Simulation summary

Compound	Symmetry	System	Functional	Remark	Result	measured
C13H10N2O4	P-1	-	r²SCAN+rVV10	-	elastic constant C44 8.5 GPa; elastic constant C55 5.1 GPa; elastic constant C66 3.3 GPa; elastic constant C14 1.2 GPa; elastic constant C15 1.3 GPa; elastic constant C16 0.7 GPa	-
AgAuYSc	F-43m, no. 216	-	rSCAN	-	N(E) within ~0.2 eV of EF 0.636 states/eV per atom; mean Fermi velocity ⟨vF⟩ 4.608 10⁵ m/s	-
Sc2SbAsO6	R3m, no. 160	under biaxial strain of +1.6% in the (10-10) plane	HSE06+BSE	-	Eb (lowest direct exciton) 0.634 eV; E_opt (first bright exciton) 4.682 eV; real part of the complex refractive index at 589 nm with excitonic effects 2.185	-
rutile MnF2	-	-	r²SCAN+U	-	V/N 13.2 Å^3/atom	volume 13.10 Å³/atom (diffraction)
BiSbTe3	P21/m, no. 11	electrons as charge carriers	r²SCAN with spin–orbit coupling	The undoped crystal's own electrons and holes change the coefficient by 10 μV/K or more up to 10¹⁸ per cm³ at 300 K, up to 10¹⁹ at 600 K and up to 10²⁰ at 900 K, and the second set's often at heavier doping and lower temperature too. Those values hang on the gap, and on giving electrons and holes the same relaxation time. r2SCAN usually makes a gap too narrow. HSE06 gives these bands a gap of 0.33 eV	thermopower S with 1e+18 carriers/cm³ at 900 K -24 uV/K; thermopower S with 1e+19 carriers/cm³ at 900 K -41 uV/K; thermopower S with 1e+20 carriers/cm³ at 900 K -135 uV/K; thermopower S with 1e+21 carriers/cm³ at 900 K -60 uV/K	-
AlAu6Sr12	Im-3, no. 204	-	r²SCAN	-	shear modulus of elasticity 7.9 GPa; tensile modulus 21.1 GPa; ν 0.34; calculated density 5.48 g cm⁻³; B 21.7 GPa; elastic anisotropy (universal index) 0.95	-
Li2K2P2O7	C2/c, no. 15	-	r²SCAN shifted to the HSE06 gap	-	n(0) 1.54; ε_inf 2.38; optical constant n at 589 nm 1.55; optical birefringence (λ → ∞) 0.024; birefringence Δn at 589 nm 0.024; Abbe coefficient 83	-
InK2Br5	C2, no. 5	-	r²SCAN	-	wavenumber of the lowest-lying optical phonon at the Brillouin zone centre (negative if imaginary) 29.13 cm^-1; ⟨ε∞⟩ 2.606; direction-averaged n(0) 1.614	-
LaLi3P2	P-3m1, no. 164	-	r²SCAN	-	energy separation between the two highest valence bands 0.00 eV	-
ScCu3Ba2O6	P4/mmm, no. 123	-	r²SCAN	-	ΔE to next VB (same spin) 0.00 eV	-
TiFr3F6	Immm, no. 71	-	r²SCAN+U shifted to the HSE06 gap	-	computed offset of the absorption onset above the band gap 4.78 eV; absorption threshold for vertical transitions at α = 10 μm⁻¹ 7.87 eV; α_direct at λ = 589 nm 0.00 per μm; maximum theoretical PV efficiency for a 0.5-micrometer-thick absorber (direct absorption only) 0.4 %	-
TiLu2O5	Pnma, no. 62	-	r²SCAN shifted to the HSE06 gap	-	refractive index along the a axis at 589 nm 2.04; real part of the refractive index for E ∥ b at 589 nm 2.02; refractive index at 589 nm for light polarized along c 2.05	-
Sb2PoSe2	R3m, no. 160	-	r²SCAN+rVV10 shifted to the HSE06 gap	-	computed offset of the absorption onset above the band gap 0.00 eV; absorption threshold for vertical transitions at α = 10 μm⁻¹ 1.02 eV; α_direct at λ = 589 nm 85 per μm; maximum theoretical PV efficiency for a 0.5-micrometer-thick absorber (direct absorption only) 21.5 %	-
ReSi	P213, no. 198	-	r²SCAN	-	calculated density 13.12 g cm⁻³; mean distance to the closest neighbouring atom 2.393 Å; lattice parameter a 4.769 Å; ⟨d⟩ from the Re site to its 13 NNs 2.728 Å	density 13.077 g/cm³ (X-ray), a = 4.774 Å (FeSi type)
Fe2P2O7	P21/c	-	r²SCAN+U	-	Vzz at the Fe nucleus 16.0 ×10²¹ V/m²; EFG asymmetry parameter η at the Fe site 0.30; Vzz at the P nucleus 6.38 ×10²¹ V/m²; EFG asymmetry parameter η at the P site 0.15	-
Li2PdO2(001) [Immm] contacted by MoO2(10-1) [P21/c], lattice match 2	-	-	r²SCAN+rVV10 with HSE06 band edges	this method failed a lab check: a barrier's change between two metals on one substrate	Schottky barrier height for electrons 2.18 eV; Schottky barrier height for holes 1.07 eV	-
V-phase AlSc2Si2	-	-	r²SCAN	-	reflectance at a wavelength of 450 nm 55 %; reflectance at a wavelength of 550 nm 53 %; reflectance at a wavelength of 633 nm 50 %; reflectance at a wavelength of 650 nm 50 %	-
Cr3Ba5O12F	P63, no. 173	-	r²SCAN+U	-	5p orbital population per Ba atom (occupied states) 5.9; occupied Ba 5p band center relative to the valence band maximum -12.18 eV; 3d orbital population per Cr atom (occupied states) 3.9; occupied Cr 3d band center relative to the valence band maximum -4.95 eV; 2p orbital population per O atom (occupied states) 4.9; occupied O 2p band center relative to the valence band maximum -3.92 eV	-
AuIrHf4	P4/mmm, no. 123	-	r²SCAN	-	DOS at the Fermi level 0.50 per eV per atom	-
FePO4	Imma, no. 74	-	r²SCAN+U	-	bulk modulus B0 114 GPa	FePO4 (P3121): bulk modulus 24.2 GPa (high-pressure neutron powder diffraction)
Zn2Si2AsP3	C2, no. 5	-	r²SCAN	-	lattice thermal conductivity κa at 300 K from r2SCAN BTE calculations 23.69 W m-1 K-1; component of the lattice thermal conductivity tensor along b at 300 K (DFT-r2SCAN, BTE) 20.58 W m-1 K-1; c-axis lattice thermal conductivity at 300 K from the Boltzmann transport equation with r2SCAN 24.70 W m-1 K-1; phonon MFP at 50% of cumulative κL at 300 K from the Boltzmann transport equation with r2SCAN 432.4 nm; lattice contribution to the thermal conductivity at 300 K (directional average, single isotope per element, r2SCAN + BTE) 23.92 W m-1 K-1; relative weight of four-phonon processes in the scattering of heat-conducting phonons at 300 K (r2SCAN Boltzmann transport) 5.4 %	-
MnFe2Ge	P4/mmm, no. 123	-	r²SCAN	-	magnetisation μ0M 1.76 T; spin polarization ratio at the Fermi level -24 %	MnFe2Ge (hexagonal DO19, P63/mmc): saturation moment per atom 1.212 μB (5 K, vibrating sample magnetometry)
CrCeN2	Pnma, no. 62	double counting: following, bands: pbesol, kelvin: 600	PBEsol+DMFT at 600 K with no 4f levels on trivalent Ce, paramagnetic	-	gap in the paramagnetic DMFT spectral function 0.0 eV; DMFT long-time local moment along one axis in the paramagnetic state, maximum over sites 2.01 μB; maximum DMFT instantaneous local moment √⟨m_z²⟩ 2.616 μB	-
AgPSe	Pnma, no. 62	-	PBEsol	-	ΔEf -0.03 eV per atom	-
LaY2Cu2Al7	R-3m	-	r²SCAN	-	ε2 at 0.5 eV excluding the intraband (Drude) term 40; ε2 at 0.75 eV excluding the intraband (Drude) term 23; ε2 at 1 eV excluding the intraband (Drude) term 28; ε2 at 1.25 eV excluding the intraband (Drude) term 31; ε2 at 1.5 eV excluding the intraband (Drude) term 34; ε2 at 2 eV excluding the intraband (Drude) term 29	-
Ni6Si2B	P-62m, no. 189	-	r²SCAN	has imaginary modes	most imaginary phonon frequency -14 cm^-1; ω_max 651 cm^-1	-
SnCdAg2SeS3	Cm, no. 8	Cd-site vacancy, at the defect's most favorable μ limit	r²SCAN+rVV10 with HSE06 band edges	further charges may be stable	energy of formation for net charge 0 with the electron chemical potential at the VBM 1.77 eV; energy of formation for net charge -2 with the electron chemical potential at the VBM 2.74 eV	-
Al2Fe3Si	P63/mmc, no. 194	-	r²SCAN	-	colour parameter L* 77; a* (CIELAB colour) 0.00; CIELAB yellow-blue coordinate b* -2; metric chroma C*ab 2	-
weberite-type Ag2NiCrF7	Imma	-	r²SCAN+U	-	Ag root mean square displacement (1D RMSD) at 298 K 0.140 Å; Ni root mean square displacement (1D RMSD) at 298 K 0.089 Å; Cr root mean square displacement (1D RMSD) at 298 K 0.077 Å; F root mean square displacement (1D RMSD) at 298 K 0.128 Å	-
Nb4Ta2C3	Cm, no. 8	neutral Nb-site vacancy (site 1 of 4), 27-atom simulation cell	PBEsol+DMFT	-	maximum long-time d-shell magnetic moment in the paramagnetic phase 0.095 μB; instantaneous d-shell moment (maximum over sites) 1.686 μB	-
La2MnIr2	Immm	-	r²SCAN	-	net spin moment 0.00 μB/atom	-
AlPO4	P63mc, no. 186	-	r²SCAN	-	effective mass of electrons 0.63 m_0	-